First-principles data

- O8 Ru1 Ti3 (Immm, #71): DFT (r2SCAN) energy above the convex hull 46 meV/atom, atomisation energy per atom 6.34 eV per atom, density of states at the Fermi level 0.05 per eV per atom, γ_bare 1.3 mJ/(mol K²), density ρ 4.91 g/cm3
- orthorhombic perovskite strontium molybdenum trioxide (SrMoO3) (Imma, #74): PBEsol+DMFT Sommerfeld coefficient γ 6.305 mJ/(mol K²); vs lab value: Sommerfeld coefficient 7.9 mJ/(mol K²) (roughly, from the heat capacity, on single crystals)
- SrRhIrGe2 (I-4m2), +0.5% biaxial strain in the (110) plane: PBEsol+DMFT Sommerfeld coefficient γ 3.050 mJ/(mol K²)
- Al2 Ga1 N3 (Immm, #71): PET-OMAD-S (machine-learned potential) lowest optical-branch frequency at the BZ center (negative for an imaginary mode) 193.5 cm-1, directionally averaged linear coefficient of thermal expansion (CTE) at room temperature 8.759 10⁻⁶/K, macroscopic Grüneisen parameter at room temperature 1.956, CP(T = 300 K) 107.70 J/(mol K), 298.15 K entropy 81.72 J/(mol K)
- melt-quenched amorphous Al0.71Na0.29O1.21: r2SCAN+rVV10 (remark: a learned potential made the glass) vibrational entropy at room temperature 1.95 k_B per atom, phonon zero-point energy 82.7 meV/atom
- Co1 Si1 Zr1 (P4/nmm, #129): PBEsol+DMFT Sommerfeld coefficient γ 7.872 mJ/(mol K²)
- ScRuPdSn (F-43m): DFT (r2SCAN) energy above the convex hull 57 meV/atom, atomisation energy per atom 5.08 eV per atom, density of states at the Fermi level 0.74 per eV per atom, γ_bare 6.96 mJ/(mol K²), density ρ 9.18 g/cm3, formation energy with SOC -0.650 eV per atom
- Ag2 Co1 Ni1 (P-6m2, #187): PBEsol+DMFT Sommerfeld coefficient γ 102.24 mJ/(mol K²)
- Na2 S2 Zn1 (Ibam, #72): DFT (r2SCAN) CV at 50 K 36.0 J/(mol K), CV at 100 K 77.5 J/(mol K), CV at 200 K 108.0 J/(mol K), CV at 298 K 116.5 J/(mol K), CV at 600 K 122.5 J/(mol K), CV at 1000 K 124.0 J/(mol K)
- Ca1 Fe1 P1 Zn1 (P4/nmm, #129): DFT (r2SCAN) energy above the convex hull 192 meV/atom, atomisation energy per atom 3.44 eV per atom, density of states at the Fermi level 0.50 per eV per atom, γ_bare 4.68 mJ/(mol K²), density ρ 4.24 g/cm3
- Au1 Hf2 Pt3 (P4mm, #99): DFT (r2SCAN) energy above the convex hull 10 meV/atom, atomisation energy per atom 6.60 eV per atom, density of states at the Fermi level 0.27 per eV per atom, γ_bare 3.78 mJ/(mol K²), density ρ 18.09 g/cm3, formation energy with SOC -1.049 eV per atom
- Cu1 S3 Sr1 Y1 (Pnma, #62): r2SCAN, harmonic band-edge frequency ratio f_upper/f_lower of the first phononic bandgap calculated with r2SCAN (1 if no gap exists) 1.07, zero-point energy (r2SCAN) 33.6 meV/atom, r2SCAN vibrational entropy at 298 K 192.6 J/(mol K)